Ta3LuO9 (No. 11) | DFT-r2SCAN | ion-clamped dielectric constant (r²SCAN): 4.91
TaS2 (No. 166), -0.8% biaxial strain in the (0001) plane | DFT (LDA) | lowest optical phonon frequency at Γ (imaginary shown as negative): 232.3 cm-1
Pm-3m YPd3(111) on C2/c Ta2O5(100) | r2SCAN+rVV10 (remark: this method failed a lab check: work of separation) | ideal work of separation: 1.39 J/m^2
Al4IrCa (No. 51) | DFT-r2SCAN | Im ε_inter at ħω = 0.5 eV: 25 | Im ε_inter at ħω = 0.75 eV: 14 | Im ε_inter at ħω = 1 eV: 11 | Im ε_inter at ħω = 1.25 eV: 9.4 | Im ε_inter at ħω = 1.5 eV: 12 | Im ε_inter at ħω = 2 eV: 28
Ca3W2N6 (I4/mmm), electrons | r2SCAN + SOC (remark: The undoped crystal's own electrons and holes change the coefficient by 10 μV/K or more up to 10²⁰ per cm³ at 300 K, up to 10²¹ at 600 K and up to 10²¹ at 900 K, and the second set's often at heavier doping and lower temperature too. Those values, of which some even have their sign reversed, hang on the overlap, and on giving electrons and holes the same relaxation time. r2SCAN can close a real gap. HSE06 gives these bands no gap) | Seebeck coefficient α for a doping density of 1e+18/cm³ at 600 K: 5 μV/K | Seebeck coefficient α for a doping density of 1e+19/cm³ at 600 K: 5 μV/K | Seebeck coefficient α for a doping density of 1e+20/cm³ at 600 K: 4 μV/K | Seebeck coefficient α for a doping density of 1e+21/cm³ at 600 K: -5 μV/K
Cu3Ni2Sc4 (No. 164) | DFT-r2SCAN | Im ε_inter at ħω = 0.5 eV: 81 | Im ε_inter at ħω = 0.75 eV: 59 | Im ε_inter at ħω = 1 eV: 42 | Im ε_inter at ħω = 1.25 eV: 26 | Im ε_inter at ħω = 1.5 eV: 17 | Im ε_inter at ħω = 2 eV: 11
Fe2Y5Te2 (No. 63) | DFT-r2SCAN | maximum on-site magnetic moment: 2.37 μ_B | μ_0M: 0.00 T | spin polarization ratio at the Fermi energy (absolute value): 0.00 % | energy advantage of parallel spin alignment over the best alternative arrangement: -11 meV per magnetic atom
Ni3Sr2O8 (No. 12) | PET-OMat-S+D3(BJ) (machine-learned potential) | polycrystalline shear modulus in the Voigt-Reuss-Hill approximation: 39.87 GPa | Young's modulus (Voigt–Reuss–Hill average): 106.4 GPa | Poisson's ratio (Voigt–Reuss–Hill average): 0.335 | speed of sound (longitudinal, polycrystalline): 5.634 km/s | S-wave velocity of the polycrystalline material: 2.808 km/s | Debye temperature from elastic wave velocities: 408.5 K
Cr12Ga2Mn3Se24 (No. 119) | DFT-r2SCAN | E above hull: 1 meV per atom | E_coh: 3.73 eV/atom | mass density: 5.27 g/cm3
NbCuTl2S4 (No. 70) | r2SCAN+rVV10 shifted to the HSE06 gap | calculated E_onset − E_g: 0.54 eV | direct optical absorption onset E_onset at 10 μm⁻¹: 3.14 eV | absorption coefficient at 589 nm from direct transitions: 0.00 per μm | η_max of an ideal 0.5 μm thick solar cell (direct transitions only): 6.8 %
CrOCl (No. 59), at 300 K | r2SCAN+U+rVV10 | median speed of the phonons responsible for heat conduction along the easiest heat-flow direction: 3.6 km/s | median relaxation time τ of the heat carriers in the direction of maximum thermal conductivity: 15 ps
Zr3Cu4Si2 on H-terminated diamond(001) | r2SCAN with HSE06 band edges (remark: this method failed its lab check) | n-type Schottky barrier height: 4.83 eV | p-type Schottky barrier height: 0.46 eV
CuH4P2O4 (No. 61) | r2SCAN+rVV10 | net magnetic moment μ: 0.00 μB per atom
I4/mmm Ba2HfS4(001) on Fm-3m BaO(100) | r2SCAN+rVV10 with HSE06 band edges | valence band discontinuity ΔE_v (positive if higher in Ba2HfS4): 0.136 eV | conduction band discontinuity ΔE_c (positive if higher in Ba2HfS4): -1.47 eV
RhCu6La7O21 (No. 148) | DFT-r2SCAN | calculated band gap: 0.29 eV
Fe3IrSi4 (R3) | DFT-r2SCAN | elastic constant C15: -7.1 GPa
CuPd2Hf (No. 59) | DFT-r2SCAN | λ at the reflectance dip: 740 nm | reflectance R(λ_dip): 45 %
HfSe3 (P21/m), electrons | HSE06 + SOC | Seebeck coefficient α for a doping density of 1e+18/cm³ at 900 K: -433 μV/K | Seebeck coefficient α for a doping density of 1e+19/cm³ at 900 K: -478 μV/K | Seebeck coefficient α for a doping density of 1e+20/cm³ at 900 K: -290 μV/K | Seebeck coefficient α for a doping density of 1e+21/cm³ at 900 K: -122 μV/K
PdIr2RhLa6 (No. 146) | DFT-r2SCAN | V/N: 30.3 Å³/atom
Cu2ZnGeTeS3 (Cm), temperature: 900, carriers: electrons, doping: 19 | DFT-r2SCAN | deformation potential constant E_1 for electrons: 5.5 eV | ion-clamped dielectric constant passed to AMSET: 9.6
AuGe2S2 (No. 12) | r2SCAN + SOC (remark: The undoped crystal's own electrons and holes change the coefficient by 10 μV/K or more up to 10²¹ per cm³ at 300 K, up to 10²¹ at 600 K and up to 10²¹ at 900 K, and the second set's often at heavier doping and lower temperature too. Those values hang on the overlap, and on giving electrons and holes the same relaxation time. r2SCAN can close a real gap. HSE06 gives these bands no gap) | thermoelectric power of the undoped crystal along its least conducting principal axis at 300 K: 48 μV/K | thermoelectric power of the undoped crystal along its least conducting principal axis at 600 K: 69 μV/K | thermoelectric power of the undoped crystal along its least conducting principal axis at 900 K: 74 μV/K
CuRhSrSb2 (No. 129) | DFT-r2SCAN | unscreened Drude ħω_p: 3.95 eV | minimum unscreened plasma energy over polarizations: 1.64 eV | energy of the lowest plasmon mode: 13.78 eV | −ε′/ε″ (633 nm): 0.30 | absorptance averaged over the solar spectrum in the opaque limit: 41 % | visible light transmission (VLT) through a 10 nm film: 42 %
HfCuIn (P63mc) | DFT-HSE06 (remark: without LO-TO splitting) | ω_max(Γ): 211 cm-1
ThSr2H8 (No. 71), at 300 K | DFT-r2SCAN | 50% thermal conductivity accumulation frequency at 100 nm grain size: 89 cm-1 | 90% thermal conductivity accumulation frequency at 100 nm grain size: 152 cm-1
ordered Hf3In0.75Al0.25 (No. 123) | DFT-r2SCAN | λ at the reflectance dip: 720 nm | reflectance R(λ_dip): 58 %
GaZnSr3 (No. 63) | r2SCAN+rVV10 | G: 16.3 GPa | Young's modulus E: 39.8 GPa | Poisson ratio: 0.22 | mass density: 3.95 g/cm3 | B: 23.5 GPa | A_U: 0.23
Sr3Ga3N5 (P-1), electrons | r2SCAN + SOC | Seebeck coefficient α for a doping density of 1e+18/cm³ at 900 K: -453 μV/K | Seebeck coefficient α for a doping density of 1e+19/cm³ at 900 K: -260 μV/K | Seebeck coefficient α for a doping density of 1e+20/cm³ at 900 K: -101 μV/K
Er2CeCs3S6 (No. 12) | r2SCAN+rVV10 | electron effective mass along [010]: 0.50 mₑ | effective mass of electrons at an angle of 6° to the crystallographic a axis: 0.51 mₑ | conduction-band effective mass at 6° from the normal to the (001) plane: 0.59 mₑ
A15 V3Au (Pm-3n), +2.4% biaxial strain in the (001) plane | DFT-r2SCAN | V/N: 14.6 Å³/atom; vs lab value: unstrained V3Au (Pm-3m): volume 15.57 Å³/atom (diffraction)
Zn3PtY (No. 63) | DFT-r2SCAN | yttrium 4d occupation number per atom: 2.3 | yttrium 4d band centre (filled states only, Fermi level at zero): -2.56 eV | platinum 5d occupation number per atom: 9.2 | platinum 5d band centre (filled states only, Fermi level at zero): -3.46 eV | zinc 3d occupation number per atom: 10 | zinc 3d band centre (filled states only, Fermi level at zero): -7.50 eV
Ga7Li3N8 (No. 26) | DFT-r2SCAN | calculated direct gap E_g^dir: 1.17 eV | calculated electronic band gap E_g with SOC included: 1.17 eV
C16H6O8Zn2 (C2/c) | r2SCAN+rVV10 shifted to the HSE06 gap | refractive index extrapolated to infinite wavelength: 1.79 | ε_∞: 3.22 | index of refraction at 589 nm: 1.86 | optical anisotropy Δn in the long-wavelength limit: 0.393 | Δn at 589 nm: 0.481 | ν_d: 15